crystal & symmetry & case & functional & remark & result & observed \\
\hline
In3K2 & I4/mmm & - & r2SCAN meta-GGA & - & mean atomic volume 36 Å³ per atom & - \\
ordered Mg0.5Zn1.5Ag3 & P21/m & - & r2SCAN meta-GGA & - & electronic DOS at the Fermi energy 0.28 per eV per atom & - \\
Cu3TeS3F & R3m & - & r2SCAN meta-GGA & - & centre of the most intense infrared absorption band 205 cm-1; intensity of the strongest infrared line 784 km/mol; sum of infrared (IR) band intensities 1364 km/mol; max. polar LO freq. 359 cm-1 & - \\
ScInS2 & R-3m & - & r²SCAN shifted to the HSE06 gap & - & index of refraction at 589 nm for light polarized perpendicular to the c-axis 3.27; nc(589 nm) 3.48 & - \\
ruthenium monosilicide (110) [P213]/sodium fluoride (100) [Fm-3m] junction, coincidence cell 2 & - & - & r²SCAN+rVV10 with HSE06 band edges & - & valence band offset ΔEv (positive if lower in the substrate) 4.99 eV; conduction band offset ΔEc (positive if lower in the substrate) -3.15 eV & - \\
Ga4Ni3Li & R-3m & (0001) surface plane, without spin polarization & r2SCAN meta-GGA & - & work function 3.3 eV & - \\
USr2Tl3Se6 & C2/m & - & r²SCAN+rVV10 & - & stiffness coefficient c46 9.8 GPa & - \\
cubic distrontium silicide & Fm-3m & - & r2SCAN meta-GGA & - & mean atomic volume 37 Å³ per atom & Sr2Si (Pnma): volume = 33.35 Å³/atom (diffraction) \\
C18H12BrNO3 & P1 & - & r²SCAN+rVV10 & - & distance to the convex hull 352 meV atom⁻¹; energy of cohesion 5.23 eV per atom; density 1.62 g/cm³ & - \\
Fe3Sb2O4Br4 & Cmce & - & r²SCAN+U+rVV10 shifted to the HSE06 gap & - & RI at 589 nm (along a) 2.25; refractive index along the b axis at 589 nm 2.07; nc(589 nm) 2.12 & - \\
HfTi2Sn3B2O9N2 & P312 & (2-1-13) surface & r2SCAN meta-GGA & - & E_surf 0.9 J/m² & - \\
AgPd4Sr2Ge3 & P-4m2 & - & r2SCAN meta-GGA & - & average Bader charge of Sr 1.43 e; average Bader charge of Pd -0.65 e; average Bader charge of Ag -0.16 e; average Bader charge of Ge -0.04 e & - \\
Al3NiPt2 & R3m & - & HSE06 hybrid DFT & - & ΔEf -0.7 eV per atom & - \\
GaIrBa6 & Pm & - & r2SCAN meta-GGA & - & Ba 5p electron count per atom (filled states) 6.0; centre of gravity of the occupied Ba 5p states with respect to the Fermi energy -14.57 eV; Ir 5d electron count per atom (filled states) 8.5; centre of gravity of the occupied Ir 5d states with respect to the Fermi energy -2.31 eV; Ga 4s electron count per atom (filled states) 1.6; centre of gravity of the occupied Ga 4s states with respect to the Fermi energy -6.11 eV & - \\
ScTlSe2 & R-3m & hole carriers & r²SCAN+SOC & The undoped crystal's own electrons and holes change the coefficient by 10 μV/K or more up to 10¹⁸ per cm³ at 900 K, and the second set's often at heavier doping and lower temperature too. Those values hang on the gap, and on giving electrons and holes the same relaxation time. r2SCAN usually makes a gap too narrow. HSE06 gives these bands a gap of 0.88 eV & peak thermoelectric power factor per relaxation time at 300 K 2.7 ×10¹⁰ W/(m K² s); peak thermoelectric power factor per relaxation time at 600 K 7.2 ×10¹⁰ W/(m K² s); peak thermoelectric power factor per relaxation time at 900 K 13 ×10¹⁰ W/(m K² s) & - \\
BYF (BaY2F8) & C2/m & - & r2SCAN meta-GGA & - & Pugh's ratio B/G 2.37; vl 5.27 km s⁻¹; shear sound velocity 2.74 km s⁻¹; mean acoustic wave velocity 3.06 km s⁻¹; Debye temperature TD 378 K; lower limit of lattice thermal conductivity 1.0 W/mK & Debye temperature = 389 K (calorimetric, from specific heat at 1.5-25 K) \\